Formula; Symmetry; System; Functional; Calculated band gap [eV]; lab value
Cu2ScGaO4; R-3m; 2 + 2 superlattice; GGA-PBEsol; 1.0; -
GaBaGeH; P3m1, #156; constrained to the SrGaGeH lattice; revPBE; 0.6; -
hexagonal-diamond Ge; P63/mmc; -; HSE; 0.3; -
InZnPt4Si; P4/mmm, #123; -; r²SCAN; 0.0; -
Rb3NbO8; I-42m; -; GGA-PBEsol; 2.8; -
ordered Sn0.25Si0.75; Pmn21, #31; (100) facet, hydrogen-terminated film, 10.1 Å thick; WC; 0.9; -
fcc strontium; -; -; revPBE; 0.0; band gap = 0 eV (a metal, no gap)
Rh2BaP2; I4/mmm, #139; -; r²SCAN; 0.0; band gap = 0 eV (a metal, no gap)
Ag2HgI4; P-42m; -; LDA; 1.1; Ag2HgI4 (I-4): band gap = 2.45 eV (nanostructure, diffuse reflectance)
tetragonal iron disilicide; -; -; r²SCAN; 0.0; FeSi2 (orthorhombic β, Cmce): band gap = 0.85 eV (298 K, direct)
stishovite (silicon dioxide); -; ε_[100] = +2%, uniaxial; PBE+D3; 5.4; unstrained SiO2 (P42/mnm): optical gap = 8.75 eV (single crystal, 290 K, optical absorption threshold)
hexagonal rhenium diboride; -; uniaxially strained by +1% along [0001], zero transverse strain; WC; 0.0; -
ordered W0.5Mo0.5S2; -; ultrathin sheet; GGA-PBEsol; 1.8; -
B4 magnesium selenide; -; -; r2SCAN+rVV10; 3.3; MgSe (zinc blende, F-43m): band gap = 4.05 eV (300 K)
Al3Ag; P4/mmm, #123; constrained to the CuAl3 lattice; WC; 0.0; -
InKS2; I4/mcm, #140; -; HSEsol; 3.2; -
bct tin; I4/mmm, #139; (100) facet, 11.9 Å thick; LDA (VWN); 0.0; bulk Sn (α): band gap = 0.0 eV (0 K, direct)
barium zinc oxysulfide (BaZnOS); Cmcm, #63; -; HSE; 3.4; band gap = 3.9 eV (powder, diffuse reflectance)
TiSnHfN3; I4mm, #107; -; vdW-DF-cx; 0.0; -
CsCl-type MnV; -; -; GGA-PBE; 0.0; -
SnLa2O2S3; Cmc21, #36; -; GW (G₀W₀@r2SCAN); 3.2; -
Sr2NH; R-3m; -; GGA-PBEsol; 1.8; -
β-magnesium silicide; -; -; GW (G₀W₀@PBE); 0.5; band gap = 0.77 eV (extrapolated to 0 K)
InNa5O4; P-42m, #111; -; HSE; 2.9; -